Experiment gives GdRu3B2 (P6/mmm) a volume of 13.17 Å³/atom (diffraction). We ran r2SCAN meta-GGA on GdRu3B2 [P6/mmm] and found that its cell volume per atom is 13 Å^3/atom. We ran r2SCAN meta-GGA on a (021)-oriented surface of D0a MoNi3 (NM calculation) and found that its workfunction is 4.9 eV. When YbSiF7 [P21] is calculated with r2SCAN shifted to the HSE06 gap, the lowest photon energy with direct absorption coefficient α_dir ≥ 1 μm⁻¹ is 6.27 eV, the calculated absorption edge offset above E_g is 0.00 eV, the lowest photon energy with direct absorption coefficient α_dir ≥ 10 μm⁻¹ is 13.40 eV, the α at 589 nm (direct transitions only) is 0.00 per μm and the maximum theoretical PV efficiency for a 0.5-micrometer-thick absorber (direct absorption only) is 0.0 %. When Sc3Ru3SiSb2 [P-62m] is calculated with r2SCAN meta-GGA, the Re ε_r at 633 nm wavelength is 8.3 and the imaginary part of the dielectric constant at a wavelength of 633 nm is 20. When Cs3Ag3Sb2 [R-3m] is calculated with BLYP (remark: doubtful: it includes the strain energy of another functional's geometry), the ΔH_f is -0.4 eV atom⁻¹. We ran r2SCAN meta-GGA on tetragonal Fe3B [I-4] (at 300 K) (remark: metallic, and in good metals electrons carry most of the heat; the lattice part leaves out scattering by electrons, so may be too high) and found that its lattice thermal conductivity along the a axis within a single 100 nm grain is 6.0 W/m·K, its lattice thermal conductivity along the b axis within a single 100 nm grain is 6.0 W/m·K and its lattice thermal conductivity κ_L of an individual 100 nm crystallite along the c axis is 7.6 W/m·K. When Cs3MnI5 [I4/mcm] is calculated with r2SCAN+U+rVV10 shifted to the HSE06 gap, the n(0) is 1.83, the clamped-ion dielectric permittivity ε(∞) is 3.35, the n at 589 nm is 1.88, the zero-frequency electronic birefringence Δn(0) is 0.004, the birefringence at 589 nm is 0.005 and the constringence is 25. We ran r2SCAN meta-GGA on Pd2CuAgAu4 [P4/mmm] and found that its minimum Cu–Au interatomic distance is 2.76 Å, its minimum Pd–Au interatomic distance is 2.76 Å and its minimum Ag–Au interatomic distance is 2.86 Å. We ran r2SCAN+rVV10 on a Ta(110)/LiTaO3(11−20) (lithium niobate type) stack (remark: this method failed a lab check: a work of adhesion's change between two substrates) and found that its contact angle θ is 96.5 degrees. We ran r2SCAN meta-GGA on a (01-12)-oriented surface of Ba4HfO6 [R-3c] (terminated by a half-occupied layer of Ba over O, from the bulk band edges) and found that its CBM depth below vacuum is -1.4 eV. When NbCoGa2 [P4/mmm] is calculated with r2SCAN meta-GGA, the DOS within ~0.2 eV of E_F is 0.393 states/eV per atom, the mean carrier speed at the Fermi energy is 5.077 10⁵ m/s, the spin polarization around the Fermi energy is -2.27 % and the largest on-site spin moment is 0.804 μB. Experimentally, AlN (P63mc) at ambient pressure has a volume of 10.43 Å³/atom (diffraction). We ran MEAM (force field) on 3C-aluminium nitride (P = 3 GPa) and found that its cell volume per atom is 10 Å^3/atom. We ran r2SCAN+rVV10 on P63mc InN(11-20) on Fm-3m SrF2(110), fit 3 and found that its work of separation is 0.656 J m-2, its shortest nearest-neighbor distance across the interface is 2.14 Å and its interface dipole is 1.57 eV. When CdInGaSe2Te2 [C2] (+1.2% [001] uniaxial strain) is calculated with MACE-MPA-0 (machine-learned potential), the total energy per atom referenced to zero strain is 0.342 meV/atom and the stress along the uniaxial loading direction (positive for tension) is 0.283 GPa. When CuAl [P213] is calculated with r2SCAN meta-GGA, the plasma energy ħω_p is 4.54 eV, the v_F,rms is 6.86 ×10⁵ m/s and the ρ·λ is 17.9 ×10⁻¹⁶ Ω m². We ran r2SCAN + SOC on p-type carriers in Li3VO4·6H2O [R3] (remark: The holes are so heavy that they may hop rather than move in bands, which the calculation assumes) and found that its maximum PF/τ at 300 K is 4.8 ×10¹⁰ W/(m K² s), its maximum PF/τ at 600 K is 4.0 ×10¹⁰ W/(m K² s) and its maximum PF/τ at 900 K is 3.1 ×10¹⁰ W/(m K² s). When a (-111)-oriented surface of NdCuW2O8 [P-1] (terminated by O over O) is calculated with r2SCAN meta-GGA, the vertical relaxation of surface oxygen (negative towards the centre of the slab) is -0.78 Å. We ran r2SCAN meta-GGA on Cd3ZnS3Se [P4/mmm] and found that its cell volume per atom is 20 Å^3/atom. When MnAlF5 [Immm] is calculated with GGA-PBEsol, the lowest zone-center optical phonon frequency (negative if imaginary) is 35.49 cm-1. When a (010)-oriented surface of MnPt6Zn5 [Cmmm] (d_slab = 18.1 Å) is calculated with MACE-MPA-0 (machine-learned potential) (remark: not the ground state), the γ_surf is 1.4 J m-2. In experiments on MnAs (P63/mmc), the plasma energy is 3.03 eV (polycrystal, optical measurement). When alpha-manganese monoarsenide is calculated with r2SCAN meta-GGA, the plasma energy ħω_p is 5.11 eV, the v_F,rms is 6.67 ×10⁵ m/s, the ρ·λ is 13.4 ×10⁻¹⁶ Ω m², the smallest principal plasma frequency is 4.98 eV, the maximum plasma frequency is 5.36 eV and the ρ_0λ along the best axis is 11.9 ×10⁻¹⁶ Ω m². When MnSbSe2Cl [C2/m] is calculated with r2SCAN+rVV10, the net spin moment is 0.0 μB/atom. We ran r2SCAN meta-GGA on PuSn2 [I41/amd] (remark: metallic, and in good metals electrons carry most of the heat) and found that its Pugh ratio (K/G) is 2.04, its longitudinal speed of sound is 3.12 km/s, its v_t is 1.70 km/s, its mean acoustic wave velocity is 1.89 km/s, its characteristic Debye temperature Θ is 190 K and its minimum lattice contribution to the thermal conductivity is 0.41 W/m·K. When VCoNi14 [Amm2] is calculated with r2SCAN meta-GGA, the net spin moment is 0.6 μB/atom.